At the DFT-r2SCAN level, ThFe₄P₂ (P4₂/mnm, no. 136) shows a mass density of 8.46 g/cm³, a signed distance to the hull of all other phases (positive above) of 56 meV/atom, a cohesive energy (E_coh) of 5.07 eV atom⁻¹ and a DOS(EF) of 0.43 per eV per atom.

According to DFT-PBE, CrB-type CaSi has a total magnetic moment per atom of 0.00 μ_B/atom.

At the PET-OMat-S (machine-learned potential) level, CsAu₃Te₂ (P3̄m1, no. 164) shows a formation energy of -0.44 eV atom⁻¹.

According to r²SCAN+rVV10, InSn₂Br₅ (P2₁/c, no. 14) has a formation energy of -0.81 eV atom⁻¹.

At the DFT (LDA) level, CsRbSnCl₆ (F4̄3m, no. 216) (superlattice with 1/1 periodicity) (remark: doubtful: it includes the strain energy of another functional's geometry) shows a formation energy of -1.71 eV atom⁻¹.

At the DFT-r2SCAN level, face-centered cubic Pt shows an average volume per atom of 15.3 A^3/atom. Experiment gives it a volume of 15.09 Å³/atom (diffraction).

According to PBEsol+SOC, antifluorite Na2S (Fm-3m) has an electron effective mass of 0.28 m₀.

According to DFT-PBEsol, ScGaAlN3 (I4mm) (remark: doubtful) has a mean high-frequency relative permittivity of 9.900 and a zero-frequency electronic refractive index (directional average) of 3.146.